DFT results

## CoRhSi4 (P4/mmm)
PET-OMAD-S (machine-learned potential) results
direction-averaged CLTE at 300 K: 8.393 ×10⁻⁶ K⁻¹
Grüneisen γ(300 K): 1.642
heat capacity at constant pressure (300 K): 130.50 J/(mol K)
entropy at 298.15 K: 132.96 J/(mol K)

## AlInSi2O7 (C2)
PBEsol results
direction-averaged CLTE at 300 K: 3.287 ×10⁻⁶ K⁻¹
Grüneisen γ(300 K): 0.661
heat capacity at constant pressure (300 K): 181.3 J/(mol K)
entropy at 298.15 K: 166.4 J/(mol K)
orientationally averaged electronic relative permittivity εr,∞: 3.356
mean long-wavelength refractive index: 1.832

## CaInPd2 (P4/mmm)
PBEsol results
direction-averaged CLTE at 300 K: 18.84 ×10⁻⁶ K⁻¹
Grüneisen γ(300 K): 2.482
heat capacity at constant pressure (300 K): 101.44 J/(mol K)
entropy at 298.15 K: 167.16 J/(mol K)

## zinc-blende MgSe (F-43m)
r2SCAN results
direction-averaged CLTE at 300 K: 5.783 ×10⁻⁶ K⁻¹
Grüneisen γ(300 K): 0.603
heat capacity at constant pressure (300 K): 45.96 J/(mol K)
entropy at 298.15 K: 63.88 J/(mol K)
observed: MgSe (rock salt, Fm-3m): heat capacity = 47.98 J/(mol K) (298 K), standard entropy = 62.76 J/(mol K) (298 K)

## Mg2SiGeAs4 (I-4)
PET-OMAD-S (machine-learned potential) results
direction-averaged CLTE at 300 K: 2.934 ×10⁻⁶ K⁻¹
Grüneisen γ(300 K): 0.318
heat capacity at constant pressure (300 K): 181.76 J/(mol K)
entropy at 298.15 K: 253.68 J/(mol K)

## YVO4 (I41/amd)
PET-OMAD-S (machine-learned potential) results
direction-averaged CLTE at 300 K: 4.027 ×10⁻⁶ K⁻¹
Grüneisen γ(300 K): 0.673
heat capacity at constant pressure (300 K): 112.26 J/(mol K)
entropy at 298.15 K: 116.22 J/(mol K)
observed: linear thermal expansion coefficient = 7.3 10⁻⁶/K, heat capacity = 115 J/(mol K) (zircon, 298 K)

## NaCl-type YP
r2SCAN results
direction-averaged CLTE at 300 K: 8.788 ×10⁻⁶ K⁻¹
Grüneisen γ(300 K): 1.444
heat capacity at constant pressure (300 K): 46.08 J/(mol K)
entropy at 298.15 K: 55.54 J/(mol K)

## B2 ScIr
PBEsol results
direction-averaged CLTE at 300 K: 7.373 ×10⁻⁶ K⁻¹
Grüneisen γ(300 K): 1.720
heat capacity at constant pressure (300 K): 46.92 J/(mol K)
entropy at 298.15 K: 63.96 J/(mol K)

## β-NiAl
PET-OMAD-S (machine-learned potential) results
direction-averaged CLTE at 300 K: 14.06 ×10⁻⁶ K⁻¹
Grüneisen γ(300 K): 2.074
heat capacity at constant pressure (300 K): 45.90 J/(mol K)
entropy at 298.15 K: 52.90 J/(mol K)
observed: linear thermal expansion coefficient = 14.8 10⁻⁶/K (mean up to 800 C), heat capacity = 45.9 J/(mol K) (300 K), standard entropy = 54.1 J/(mol K) (cubic, 298 K)

## hexagonal diamond Si (P63/mmc)
PBEsol results
direction-averaged CLTE at 300 K: 1.917 ×10⁻⁶ K⁻¹
Grüneisen γ(300 K): 0.326
heat capacity at constant pressure (300 K): 20.00 J/(mol K)
entropy at 298.15 K: 19.89 J/(mol K)
observed: Si (Fd-3m): Grüneisen parameter = 0.46 (thermal Grüneisen parameter), standard entropy = 18.7 J/(mol K) (298.2 K, heat capacity integration); Si (cubic, Fd-3m): heat capacity = 19.7 J/(mol K) (300 K); Si (phase not stated): linear thermal expansion coefficient = 2.6 10⁻⁶/K (substrate, simulation input)

## ordered Na2Se0.5S0.5 (P4/mmm)
PET-OMAD-S (machine-learned potential) results
direction-averaged CLTE at 300 K: 28.30 ×10⁻⁶ K⁻¹
Grüneisen γ(300 K): 1.349
heat capacity at constant pressure (300 K): 73.86 J/(mol K)
entropy at 298.15 K: 105.57 J/(mol K)

## RuSe2 (Pa-3)
PET-OMAD-S (machine-learned potential) results
direction-averaged CLTE at 300 K: 8.326 ×10⁻⁶ K⁻¹
Grüneisen γ(300 K): 1.635
heat capacity at constant pressure (300 K): 69.57 J/(mol K)
entropy at 298.15 K: 81.81 J/(mol K)
observed: linear thermal expansion coefficient = 8.87 10⁻⁶/K (powder, 298 K, X-ray diffraction), heat capacity = 72.2 J/(mol K) (pyrite type, 298 K), standard entropy = 80.07 J/(mol K) (298.15 K, adiabatic calorimetry from 5 K)